DFT results

RPBE predicts that the Ge₃SSeTe (010) surface (Cm) (6.0 Å slab) has a valence band maximum below the vacuum level of 5.0 eV.
LDA gives zinc-blende GaP (ε_biax = +2.4% in the (001) plane) a hole eff. mass (directional harmonic avg.) of 0.176 m0. Experiment gives unstrained GaP (sphalerite, F-43m) a hole mass of 0.67 m_e.
r2SCAN predicts that K2TeS2 (Imm2) has a volume per atom of 30 A^3/atom.
HSE06 predicts that zinc-blende InAs has a computed energy gap of 0.2 eV. In the lab, it shows a band gap of 0.42 eV (at 2 K, by photoluminescence, on a single crystal).
r2SCAN+rVV10 gives thallium silver iodide (Tl₃AgI₄) (I4̄3m) a formation energy of -0.6 eV per atom.
r2SCAN+rVV10 with independent particles and HSE06's gap, where absorption reaches 1 per μm gives cotunnite-type SrCl₂ (Pnma) (gap: HSE06, wavelength: 589, thickness: 500) an E(α = 1 μm⁻¹) of 7.12 eV.
HSE06 predicts that NaMn₂SbTe (I4₁md) has a magnetic moment per atom of 0.0 μB/atom.
VASP (PBEsol with hybrid band edges) gives GaP–GaAs alloy (25% GaAs) doped with Be to 10^17.25 cm⁻³, grown at 800 °C, anion share 0.4 and a hydrogen partial pressure of 10^−1 bar, with a post-growth anneal at 475 °C a log₁₀(p/cm⁻³) of 17.22, a log10 concentration at the solubility limit (at./cm³) of 19.76 and a chemical-potential supersaturation of -0.899 eV.
PET-OMAD-S (machine-learned potential) gives intermetallic AuSn₃ (Pm3̄m) a volume per atom of 24 A^3/atom.
HSE06 predicts that As₂O₃ (Fdd2) has a computed energy gap of 5.1 eV. In the lab, As2O3 (monoclinic, P21/c) shows a band gap of 4.0 eV.
BEEF-vdW against the same mixture gives BaSiO₂Cl₂ (P6₃/mmc) (compare: mixture) (remark: relaxed again to a c axis 7% longer than its try's) a BEEF-vdW energy relative to the mixture of competing phases of 33 meV atom⁻¹.
HSE06 gives the wurtzite SnC (101̄0) surface (15.4 Å slab, dangling bonds saturated with H) a valence band maximum below the vacuum level of 4.9 eV.
r2SCAN+U+rVV10 predicts that rubidium tungsten chloride (RbWCl₄) (P4/mmm) has a volume per atom of 32 A^3/atom.
r2SCAN+rVV10 predicts that lead indium chloride (PbInCl₃) (R3c) has a formation energy of -1.2 eV per atom.
PBE predicts that tungsten nitride (WN) (P6₃mc) (ε_biax = -1.2% in the (0001) plane) has a lowest zone-centre optic mode frequency (negative when imaginary) of 81.26 1/cm.
PBE+D3(BJ) predicts that a neutral O vacancy (site 2 of 4) in MgZn3O4 (P3m1) (32-atom cell) has a computed widest DOS gap near the Fermi level E_F of 1.185 eV and a computed energy gap between occupied and unoccupied states of 1.185 eV. In the lab, MgZn3O4 (alloy, P63mc) shows a band gap of 3.83 eV (film, optical absorption).
HSE06 gives radium zirconium selenide (RaZrSe₃) (Pm3̄m) a computed energy gap of 0.8 eV.
PBEsol gives zinc oxide (ZnO) (F4̄3m) (under uniaxial strain of -3% in the [111] direction) a B_0 of 153 GPa. In the lab, unstrained ZnO (wurtzite, P63mc) shows a bulk modulus of 144 GPa (single crystal, average computed from measured stiffnesses).
HSE06 predicts that RbRu2O5F (I41md) has a largest local moment of 1.34 Bohr magnetons and a saturation magnetization of 0.00 T.
r2SCAN predicts that gadolinium scandium titanium boride (GdScTiB₆) (P6mm) has a largest local moment of 7.10 Bohr magnetons, a saturation magnetization of 0.94 T, an absolute spin polarisation at the Fermi level of 22 % and an energy of the lowest non-ferromagnetic order relative to the ferromagnetic state of 0.0 meV per magnetic atom.
DD-r2SCANH with spin-orbit coupling gives barium lead fluoride (BaPb₂F₆) (Immm) an offset of the lowest direct gap above the band gap computed with DD-r²SCANH of 0.42 eV.
PBE gives LiGa₂SbO₆ (R3) a magnetic moment per atom of 0.0 μB/atom.
LDA gives cubic ZnTe (ε_biax = +1% in the (001) plane) an electron effective mass m* of 0.08 m0. In experiments on unstrained ZnTe (cubic (Td), F-43m), the electron mass is 0.12 m_e (single crystal).
r2SCAN gives VOF (Pca21) a crystal density of 4.43 g/cm3, a decomposition energy ΔE_d (compound minus competing phases) of 24 meV atom⁻¹ and a cohesive energy of 5.75 eV per atom. Experimentally, VOF (rutile, P42/mnm) has a density of 4.46 g/cm³ (directly observed density).